First-principles data

r2SCAN+DMFT at 600 K with a fixed double counting, paramagnetic gives Ni₂Pt₃ (No. 2) (double counting: fixed, kelvin: 600) a band gap of the paramagnetic state from DMFT of 0.0 eV.
PBEsol+DMFT at 600 K with a fixed double counting, paramagnetic gives Ti₂V₅Al (No. 123) (double counting: fixed, bands: pbesol, kelvin: 600) a band gap of the paramagnetic state from DMFT of 0.0 eV, a DMFT mass renormalization of 1.40, a DMFT electronic specific heat coefficient per formula unit of 40.9 mJ/(mol K²), a largest long-lived local moment along one axis in paramagnetic DMFT of 0.56 μ_B and a maximum DMFT instantaneous local moment √⟨m_z²⟩ of 2.02 μ_B.
r2SCAN+DMFT at 600 K with a fixed double counting, paramagnetic predicts that CoPt₂ (No. 141) (double counting: fixed, kelvin: 600) has a band gap of the paramagnetic state from DMFT of 0.0 eV.
r2SCAN+DMFT at 600 K with a fixed double counting, paramagnetic gives Ni₂Pd₇Sb (No. 12) (double counting: fixed, bands: r2scan, kelvin: 600) a band gap of the paramagnetic state from DMFT of 0.0 eV, a largest long-lived local moment along one axis in paramagnetic DMFT of 0.70 μ_B and a maximum DMFT instantaneous local moment √⟨m_z²⟩ of 1.05 μ_B.
PBEsol+DMFT at 600 K with a fixed double counting, paramagnetic predicts that Zr₆Pd₇Al₁₆ (No. 225) has a band gap of the paramagnetic state from DMFT of 0.0 eV, a DMFT mass renormalization of 1.00, a DMFT electronic specific heat coefficient per formula unit of 20.9 mJ/(mol K²), a DMFT local moment μ_loc (instantaneous) of 0.737 μ_B and a DMFT local moment m_loc on long timescales of 0.00 μ_B.
PBEsol+DMFT at 600 K with a fixed double counting, paramagnetic gives InNbS₂ (No. 187) a band gap of the paramagnetic state from DMFT of 0.0 eV, a DMFT mass renormalization of 1.00, a DMFT electronic specific heat coefficient per formula unit of 4.2 mJ/(mol K²), a maximum DMFT instantaneous local moment √⟨m_z²⟩ of 1.67 μ_B and a largest long-lived local moment along one axis in paramagnetic DMFT of 0.00 μ_B.
PBEsol+DMFT at 600 K with a fixed double counting, paramagnetic gives FeCoB (No. 69) a band gap of the paramagnetic state from DMFT of 0.0 eV, a DMFT mass renormalization of 2.25, a DMFT electronic specific heat coefficient per formula unit of 39.9 mJ/(mol K²), a maximum DMFT instantaneous local moment √⟨m_z²⟩ of 2.04 μ_B and a largest long-lived local moment along one axis in paramagnetic DMFT of 1.15 μ_B.
r2SCAN+DMFT at 600 K with no U on the anions and a fixed double counting, paramagnetic gives V₂GeN (No. 194) (double counting: fixed, bands: r2scan, kelvin: 600) a band gap of the paramagnetic state from DMFT of 0.0 eV, a DMFT mass renormalization of 1.28, a DMFT electronic specific heat coefficient per formula unit of 12.0 mJ/(mol K²), a largest long-lived local moment along one axis in paramagnetic DMFT of 0.25 μ_B and a maximum DMFT instantaneous local moment √⟨m_z²⟩ of 1.82 μ_B. As measured, V2GeN (P63/mmc) has a band gap of 0 eV (metallic, no gap).
PBEsol+DMFT at 600 K with a fixed double counting, paramagnetic gives Ti3C2S (P63/mmc) a band gap of the paramagnetic state from DMFT of 0.0 eV, a DMFT mass renormalization of 1.13, a DMFT electronic specific heat coefficient per formula unit of 3.7 mJ/(mol K²), a maximum DMFT instantaneous local moment √⟨m_z²⟩ of 1.53 μ_B and a largest long-lived local moment along one axis in paramagnetic DMFT of 0.06 μ_B.
r2SCAN+DMFT at 600 K with U = 1 eV, J = 0.2 eV and a fixed double counting, paramagnetic gives orthorhombic TiNiSi (u: 1.0, j: 0.2, double counting: fixed, bands: r2scan, kelvin: 600) a band gap of the paramagnetic state from DMFT of 0.0 eV, a DMFT mass renormalization of 1.02, a DMFT electronic specific heat coefficient per formula unit of 0.6 mJ/(mol K²), a largest long-lived local moment along one axis in paramagnetic DMFT of 0.02 μ_B and a maximum DMFT instantaneous local moment √⟨m_z²⟩ of 1.49 μ_B.
r2SCAN+DMFT at 600 K with a fixed double counting, paramagnetic gives Ta12CrGa5C6 (P-62m) (double counting: fixed, bands: r2scan, kelvin: 600) a band gap of the paramagnetic state from DMFT of 0.0 eV, a DMFT mass renormalization of 1.19, a DMFT electronic specific heat coefficient per formula unit of 27.2 mJ/(mol K²), a largest long-lived local moment along one axis in paramagnetic DMFT of 0.70 μ_B and a maximum DMFT instantaneous local moment √⟨m_z²⟩ of 2.08 μ_B.
r2SCAN+DMFT at 600 K with a fixed double counting, paramagnetic predicts that Ti₄N (No. 65) has a band gap of the paramagnetic state from DMFT of 0.0 eV, a DMFT mass renormalization of 1.17, a DMFT electronic specific heat coefficient per formula unit of 6.5 mJ/(mol K²), a maximum DMFT instantaneous local moment √⟨m_z²⟩ of 1.59 μ_B and a largest long-lived local moment along one axis in paramagnetic DMFT of 0.11 μ_B.